CoGeTe (Pbca) was studied in r²SCAN, where its magnetic moment per atom equals 0.00 μB/atom.

B2 FeCo (Pm-3m) was studied in GGA-PBE, where its maximum atomic magnetic moment μ_max equals 2.81 μB, its magnetization equals 2.30 T, its absolute spin polarisation at the Fermi level equals 58 % and its energy by which FM order is favored over the best competing order equals 152 meV per magnetic atom. Experimentally, FeCo (Pm-3m) has an ordered moment of 3 μB (CuZn type, for Fe, ordered state) and a saturation magnetisation of 2.433 T (wairauite).

Within r²SCAN, fluorite CdF2 (Fm-3m, cubic) is found to have a shear modulus (VRH average) of 34.66 GPa, an E_VRH of 94.34 GPa, an elastic stiffness constant C11 of 190.9 GPa, an elastic stiffness constant C12 of 74.12 GPa, an elastic stiffness constant C44 of 24.10 GPa and a Voigt-Reuss-Hill Poisson ratio ν_VRH of 0.361. Measurements on it find a shear modulus of 33 GPa, a C11 of 184 GPa (fluorite, single crystal, 295 K), a C12 of 67 GPa (cubic), a C44 of 21.75 GPa and a Poisson's ratio of 0.36 (fluorite, 295 K, Hill average of single-crystal constants, ultrasonic pulse).

Within PET-OMat-S+D3(BJ) (machine-learned potential), Sn substituting for Ge (site 2 of 6) in SiGe (P3m1) (1 in 18) is found to have a substitution energy E_sub of 0.42 eV.

Within GGA-PBE, RbGa3S5 (I212121, orthorhombic) is found to have a mass density of 3.44 g cm⁻³, an energy relative to the most stable decomposition products of 34 meV/atom and a cohesive energy (E_coh) of 3.50 eV per atom.

Within PET-OMAD-S (machine-learned potential), ordered Sn0.25Ge0.75 (Cc, monoclinic) is found to have a volume per atom of 23.3 Å³ per atom.

Within GGA-PBEsol, RhPtAgAl3 (P4mm) is found to have a volume per atom of 14.4 Å³ per atom.

Within HSE06, YCF2 (R-3m, rhombohedral) is found to have a calculated direct gap Eg^dir of 5.92 eV.

TlSCl7 (P3) was studied in r²SCAN, where its magnetic moment per atom equals 0.00 μB/atom.

WRuIrCo (Pmmm, orthorhombic) (uniaxially strained by -1.5% along [100]) was studied in optB88-vdW, where its lowest optical phonon frequency at Γ (imaginary shown as negative) equals 83.95 cm^-1.

Li6AlP3 (I-4m2) was studied in LAK, where its mass density equals 1.81 g cm⁻³ and its energy relative to the most stable decomposition products equals 60 meV/atom.

Pr2ThCo4I (P-6m2, hexagonal) was studied in GGA-PBEsol, where its mass density equals 8.58 g cm⁻³ and its DOS(EF) equals 0.80 per eV per atom.

InBPSb (P3m1, trigonal) was studied in LAK, where its calculated band gap Eg equals 0.71 eV.

Within r²SCAN, as-grown diamond (C) with 10^19.65 cm⁻³ B doping (growth temperature 1700 °C) is found to have a log₁₀ of the valence-band hole concentration in cm⁻³ of 18.76, an acceptor ionization energy of 0.244 eV and a supersaturation (μ − μ_sat) of -0.573 eV.

CaNiPt (Imma, orthorhombic) was studied in r²SCAN, where its volume per atom equals 16.8 Å³ per atom.

Within r²SCAN, YbAu2 (I4/mmm, tetragonal) is found to have a mass density of 15.07 g cm⁻³, an energy relative to the most stable decomposition products of -38 meV/atom, a cohesive energy (E_coh) of 3.78 eV per atom and a DOS(EF) of 1.49 per eV per atom.

Li5MgSnSb (R3m, rhombohedral) was studied in r²SCAN+rVV10, where its energy relative to the most stable decomposition products equals 16 meV/atom.

LiMn3O6 (P21/m) was studied in r²SCAN+U, where its formation energy from the elements equals -1.94 eV per atom.

SrCd2Ge2 (I4/mmm, tetragonal) was studied in PET-OMAD-S (machine-learned potential), where its compression modulus equals 50 GPa.

Within an independent-particle absorption spectrum (r²SCAN+rVV10, shifted to HSE06's gap), Mg2IrH5 (Cmcm, orthorhombic) (gap: HSE06, wavelength: 589, thickness: 500) is found to have a calculated blueshift of the optical absorption onset from the electronic band gap of 1.71 eV, a difference in optical absorption threshold between polarizations of 1.51 eV, an α at λ = 589 nm of 0.64 per μm, a theoretical maximum solar cell efficiency for a film 500 nm thick of 13.0 %, a refractive index at 589 nm of 2.57 and a Δn(589 nm) of 0.344.

Li2O (Fm-3m, cubic) (ε_biax = +3.6% in the (001) plane) was studied in GGA-PBE, where its static relative permittivity equals 8.8. As measured, unstrained Li2O (Fm-3m) has a static permittivity of 8.1 (single crystal, 298 K).

GaAl2NP2 (P3m1) (-2.25% biaxial strain in the (0001) plane) was studied in r²SCAN, where its unit-cell edge length a equals 3.525 Å, its length of lattice vector c equals 9.100 Å, its mass density equals 3.385 g cm⁻³, its mean nearest-neighbour (NN) spacing equals 2.135 Å, its minimum first-shell coordination distance d_min of P equals 2.254 Å and its first-shell P bond distance (max.) equals 2.349 Å.

RbCo2TeO6 (C2, monoclinic) was studied in r²SCAN+rVV10, where its mass density equals 4.67 g cm⁻³ and its cohesive energy (E_coh) equals 4.44 eV per atom.

Within r²SCAN, EuZnAlO4 (R3m, rhombohedral) is found to have a calculated direct gap Eg^dir of 0.58 eV.